Simulation summary

crystal & symmetry & case & functional & remark & result & observed \\
\hline
indium arsenide/Al0.3125In0.6875As on a (001) GaSb substrate & - & - & HSE06 + spin-orbit coupling & - & conduction band offset ΔEc (positive if lower in InAs) 0.393 eV; valence band offset ΔEv (positive if lower in Al0.3125In0.6875As) 0.0483 eV; calculated band gap of InAs 0.263 eV; calculated band gap of Al0.3125In0.6875As 0.704 eV & - \\
Ga2IrSc & Cmcm & uniaxial strain ε = -1.5% along [010] & GGA-PBEsol & - & density of states within about 0.2 eV of the Fermi energy 0.576 states/eV per atom; E_strain 1.669 meV/atom; applied uniaxial stress (σ > 0 for tension) -2.138 GPa & - \\
Ag2FO4S & C2 & - & r2SCAN+rVV10 & - & F-site Vzz 17.4 ×10²¹ V/m²; F-site field-gradient asymmetry parameter 0.17 & - \\
Ga2InS6Y & C2/c & - & HSE06 & - & calculated band gap 2.36 eV & - \\
Bi2Ti6Zn & P-62m & - & SOGGA11 & - & formation energy -0.28 eV per atom & - \\
nickel metasilicate (NiSiO3) & C2/c & - & r2SCAN+U & - & DOS effective mass md* of the conduction band 19 mₑ; CB effective density of states at room temperature 2e+21 cm⁻³; energy of the next same-spin conduction band above the lowest conduction band 0.00 eV; mh* 3.2 mₑ; m*_DOS,h 4.3 mₑ; effective density of states at the valence band edge at room temperature 2.2e+20 cm⁻³ & - \\
IrAsO4 & I41md & - & HSE06 & - & calculated Eg (direct) 0.61 eV; calculated E_gap with SO coupling 0.46 eV; calculated direct band gap with SOC 0.62 eV & - \\
C32H26F10N2O4 & P-1 & - & r2SCAN+rVV10 & - & convex hull distance ΔE_hull 306 meV/atom; cohesive energy per atom 4.98 eV per atom; mass per unit volume 1.62 g/cc & - \\
Cs2TcF6 & P-3m1 & - & r²SCAN & - & mean atomic volume 18.6 Å³/atom & volume = 18.66 Å³/atom (200 K, diffraction) \\
CaCu4Pd & P-6m2 & - & r²SCAN & - & resistivity × MFP, worst axis 13.9 ×10⁻¹⁶ Ω m² & - \\
Ag2Cs2S2Se2Zr & C2 & - & r2SCAN+rVV10 & - & mean atomic volume 29.9 Å³/atom & - \\
Hf4VIr3 & I4/mmm & - & r2SCAN + spin-orbit coupling & - & magnetocrystalline anisotropy energy per unit volume 0.47 MJ/m³; magnetic anisotropy energy (MAE) 0.40 meV per magnetic atom; spin magnetisation 0.07 T & - \\
Fr2NpCl6 & Fm-3m & - & r2SCAN+U & - & saturation magnetization 0.11 T & - \\
Ba2P2Se6 & P21/c & at 600 K & r2SCAN+rVV10 & - & median free path of the heat carriers 15 nm; thermal-conductivity-weighted median phonon group velocity 1.6 km/s; median relaxation time τ of the heat carriers 7.8 ps & - \\
Hf4S6Se4Zr & P3m1 & - & r2SCAN+D3(BJ)-ATM & - & directional harmonic mean hole mass ⟨1/mh*⟩⁻¹ 0.343 mₑ & - \\
Ag2DyTe4Tm & Cmm2 & - & r2SCAN+rVV10 shifted to the HSE06 gap & 4f levels left out & calculated absorption onset energy minus bandgap 0.52 eV; direct absorption onset at α = 10 μm⁻¹ 2.54 eV; direct absorption coefficient at 589 nm 2.6 per μm; limiting efficiency of a 0.5-micrometre-thick solar cell based on the direct absorption spectrum 19.2 % & - \\